* hexagonal Zr₃CuGa₅ (space group No. 189): LAK (remark: doubtful: it includes the strain energy of another functional's geometry) formation energy -0.50 eV/atom
* tetragonal MgMn₂O₄ (space group No. 88), at 300 K: r²SCAN+U cubic forces at classical thermal displacements percent of harmonic 15, four phonon percent of heat carrying phonons scattering 3, tunnelling percent of conductivity 3
* tetragonal La₃GdCu₂O₈ (space group No. 99): r²SCAN+U nearest neighbours (Cu–O) 1.99 Å, nearest neighbours (Gd–O) 2.30 Å, nearest neighbours (La–O) 2.37 Å
* rhombohedral CdB₂SiO₆ (space group No. 148): DFT (PBEsol) hole mass (harmonic mean over directions) 1.668 m_e, shear modulus (Hill average) 81.54 GPa, Young's modulus (Hill average) 211.2 GPa, elastic constant C11 409.2 GPa, elastic constant C12 131.1 GPa
* V2P4S13 (space group P-1): r²SCAN+rVV10 electrons per atom (filled shells, V 3d) 3.6, band centre from the valence band top (filled shells, V 3d) -1.69 eV, electrons per atom (filled shells, P 3p) 2.8, electrons per atom (filled shells, S 3p) 4.5, band centre from the valence band top (filled shells, S 3p) -3.23 eV
* Pd9BiSb2 (space group P4/mmm): DFT (r2SCAN) states at Fermi level with spin-orbit coupling 0.81 per eV per atom
* triclinic Mg₆SO₃Se₂ (space group No. 1), +2% biaxial strain in the (100) plane: DFT (r2SCAN) lowest optical phonon at the zone centre (negative if imaginary) 77.67 cm⁻¹, mean electronic relative permittivity 3.976, long-wavelength refractive index (mean over directions) 1.994
* orthorhombic Pr₂Zn₅Sn (space group No. 63): DFT (r2SCAN) electrons per atom (filled shells, Sn 5p) 3.4, band centre from the Fermi level (filled shells, Sn 5p) -2.16 eV
* WMo2N6 (space group R-3m): DFT (r2SCAN) formation energy -0.28 eV/atom
* rhombohedral Pd₃Zn₃Si (space group No. 166): DFT (r2SCAN) colour CIELAB (L*) 85, colour CIELAB (a*) 2, colour CIELAB (b*) 14, colour CIELAB (C*) 15
* monoclinic La₄Al₂O₉ (space group No. 14), at 300 K: DFT (r2SCAN) cubic forces at classical thermal displacements percent of harmonic 15, four phonon percent of heat carrying phonons scattering 11, tunnelling percent of conductivity 26
* tetragonal YRh₂NiB (space group No. 123): PET-MAD-S 1.6 (machine-learned potential) lowest optical phonon at the zone centre (negative if imaginary) 73.77 cm⁻¹
* scheelite-type KIO₄: revPBE volume 20.8 Å³/atom; vs observed: volume = 17.49 Å³/atom (diffraction)
* hexagonal BCl₃ (space group No. 176): r²SCAN+rVV10 vibrational free energy (50 K) 56 meV/atom, vibrational free energy (100 K) 50 meV/atom, vibrational free energy (200 K) 28 meV/atom, vibrational free energy (298 K) -3 meV/atom, vibrational free energy (600 K) -133 meV/atom, vibrational free energy (1000 K) -361 meV/atom
* tetragonal AgCuAl₂Se₄ (space group No. 121), substitutional Si on the Al site, in the growth that favours it most: r²SCAN with HSE06 band edges formation energy with Fermi level in mid gap 0.86 eV
* tetragonal Ni₄As (space group No. 87): DFT (r2SCAN) states at the Fermi level 0.90 per eV per atom
* monoclinic La₂Ru₂Al₃ (space group No. 12): DFT (r2SCAN) nearest neighbours (Ru–Al) 2.55 Å, nearest neighbours (La–Ru) 2.88 Å
* hexagonal La₅RuPb₃ (space group No. 193): DFT (r2SCAN) absorption of a small sphere in water (400 to 700 nm) 15 μm²/μm³, absorption of a small sphere in water (700 to 1350 nm) 5.7 μm²/μm³
* rhombohedral Sc₄MgHf₂ (space group No. 166): DFT (r2SCAN) log moment slope with log volume 0.32, hydrostatic bulk modulus 65.2 GPa
* orthorhombic ScMn₅Al₇ (space group No. 44): DFT (r2SCAN) net magnetic moment 0.00 μB/atom
* hexagonal HfNb₆Sn₆ (space group No. 191): DFT (r2SCAN) resistivity times mean free path along worst axis 28.0 ×10⁻¹⁶ Ω m²
* La2RhSe (space group Cmcm): r²SCAN+rVV10 interband ε2 (0.5 eV) 23, interband ε2 (0.75 eV) 14, interband ε2 (1 eV) 15, interband ε2 (1.25 eV) 14, interband ε2 (1.5 eV) 11, interband ε2 (2 eV) 13
* orthorhombic ordered Mg₀.₅Zn₀.₅Ga (space group No. 63): DFT (r2SCAN) states at the Fermi level 0.27 per eV per atom
* trigonal K₂BaMnV₂O₈ (space group No. 164): AM05+U largest spin moment on one atom 4.581 μB